First-principles data

With PBE, we obtain for a neutral Ge vacancy (site 1 of 4) in Ge2SiN4 [Pm] (42-atom cell, from the pure elements) a defect formation energy of 8.76 eV.
With PW91, we obtain for ZrCrCSi [No. 160] (6 GPa) a calculated Eg of 0.00 eV.
Calculations on HgICl [Cm] with rev-vdW-DF2 yield a heat of formation of -0.47 eV/atom.
With r²SCAN, we obtain for CsAu3 [No. 141] a V/N of 33.2 A^3/atom.
Calculations on Cs2PtP2 [Cmcm] with HSE06 yield a calculated Eg of 1.50 eV.
With r²SCAN, we obtain for PtBS [No. 14] a ρ_calc of 9.73 g cm⁻³ and a cohesive energy per atom of 5.27 eV/atom.
With PBEsol, we obtain for ordered Cd0.5Zn0.5Se [No. 115] (2 GPa) a calculated smallest direct gap of 0.807 eV. Experimentally, Cd0.5Zn0.5Se (alloy, F-43m) at ambient pressure has a band gap of 2.1 eV (experimental value quoted from Adachi's 2009 compilation).
Calculations on Cs2HBr3Cl2 [C2/m] with r²SCAN yield a V/N of 35.3 A^3/atom.
Calculations on Cu2Fe4S7 [No. 5] with r²SCAN yield a V/N of 19.1 A^3/atom.
Calculations on cotunnite-type CaH2 [Pnma] with HSE06 yield a calculated Eg of 4.06 eV.
Calculations on B2 TaW with PET-OMAD-S (machine-learned potential) yield a K0 of 232 GPa.
Calculations on PdAl2 [No. 225] with r²SCAN yield an intermediate-to-maximum principal plasma frequency ratio of 1.
With Stillinger-Weber (force field), we obtain for wurtzite zinc(II) selenide a stiffness matrix element C44 of 25.08 GPa, a Poisson's ratio (Hill) of 0.311, a longitudinal wave velocity of the polycrystalline aggregate of 4.333 km s⁻¹, a vt (polycrystal) of 2.268 km s⁻¹ and a Debye temperature derived from elastic moduli of 266.5 K. When ZnSe (F-43m) is measured, the Poisson's ratio is 0.29, the longitudinal speed of sound is 4.37 km/s and the transverse speed of sound is 2.46 km/s. When ZnSe (cubic, F-43m) is measured, the Debye temperature is 273 K (300 K).
Calculations on Ni3Pd3BAs2 [No. 189] with r²SCAN yield a ρ_calc of 9.64 g cm⁻³, a cohesive energy per atom of 4.52 eV/atom and a DOS(EF) of 0.29 per eV per atom.
With VASP (PBEsol with hybrid band edges), we obtain for GaSe grown at 620 °C (anion share 1) with P at a doping level of 10^18.35 cm⁻³ a log10 of the hole concentration in cm⁻³ of 15.92, a log10 of the compensating charge density in cm⁻³ of 17.13 and a thermodynamic supersaturation of 0.506 eV.
With r²SCAN+U+rVV10, we obtain for Mn(HPO4)(OH) [No. 9] a calculated Eg of 1.48 eV.
With WC, we obtain for ZnO (zinc(II) oxide) [No. 216] a hole eff. mass (directional harmonic avg.) of 0.341 m₀. Measurements on ZnO (wurtzite, P63mc) find a hole mass of 0.59 m_e (single value).
With LDA, we obtain for ScAlAs2 [P-4m2] an average electron effective mass of 0.46 m₀.
Calculations on an ultrathin sheet of BiSbS3 (bilayer, one layer rotated by 180°, S directly above Bi) with PBE+D3(BJ) yield a binding energy per unit area between the two layers of 0.336 J/m2.
Calculations on (C4H5O2N3)(NH3) [P1] with HSE06+D3 yield a static relative permittivity of 4.4.
Calculations on KSn2 [No. 74] with r²SCAN yield a ρ_calc of 4.67 g cm⁻³, a cohesive energy per atom of 2.69 eV/atom and a DOS(EF) of 0.437 per eV per atom.
Calculations on Fe3CrO6 [No. 148] (transition: Curie) with r²SCAN+U fit to orders, mean field yield a mean-field TC from exchange constants fitted to the energies of magnetic configurations of 886 K.
Calculations on RaHfS3 [No. 140] (gap: HSE06, wavelength: 589, thickness: 500) with r²SCAN+rVV10 yield a calculated Kane energy at the minimum direct band gap of 0.01 eV.
With HSE06, we obtain for SbAsO3 [Pna21] a calculated minimum direct band gap of 3.62 eV and a calculated band-gap energy (incl. SOC) of 3.60 eV.
With PBE, we obtain for TbSI [No. 29] a ρ_calc of 6.07 g cm⁻³ and a decomposition energy (negative if stable) of 80 meV atom⁻¹. In experiments on TbSI (hexagonal), the density is 5.11 g/cm³ (X-ray density).
With LDA, we obtain for GaBP2 [No. 115] (remark: doubtful: the gap is so narrow that the bands may be inverted) an average electron effective mass of 0.25 m₀.
With r²SCAN, we obtain for FeNi [No. 129] a ρ_calc of 8.42 g cm⁻³, a decomposition energy (negative if stable) of 78 meV atom⁻¹, a cohesive energy per atom of 4.69 eV/atom and a DOS(EF) of 0.77 per eV per atom. As measured, FeNi (tetrataenite, P4/mmm) has a density of 8.28 g/cm³.
With WC, we obtain for SrSe (strontium selenide) [No. 225] (in the CaSe lattice) a hole eff. mass (directional harmonic avg.) of 0.361 m₀.
With VASP (PBEsol with hybrid band edges), we obtain for a crystal of AlSb with zinc doping of 10^18.6 per cm³, thermally annealed at 450 °C following 700 °C growth at anion share 1 under hydrogen at 10^−1 bar a log10 of the hole concentration in cm⁻³ of 18.59, a log₁₀ of the solubility C_sol in cm⁻³ of 19.88 and a thermodynamic supersaturation of -0.494 eV.
With PBE, we obtain for PdSb2 (palladium diantimonide) [No. 205] a V/N of 23.5 A^3/atom. As measured, PdSb2 (Pa-3) has a volume of 22.45 Å³/atom (diffraction).
With PBE, we obtain for K2Cr5S8 [No. 166] a ρ_calc of 3.11 g cm⁻³, a decomposition energy (negative if stable) of 143 meV atom⁻¹, a cohesive energy per atom of 3.85 eV/atom and a DOS(EF) of 0.62 per eV per atom.
With PBEsol, we obtain for thortveitite-type scandium disilicate a ⟨d⟩ from the Sc site to its 6 NNs of 2.117 Å.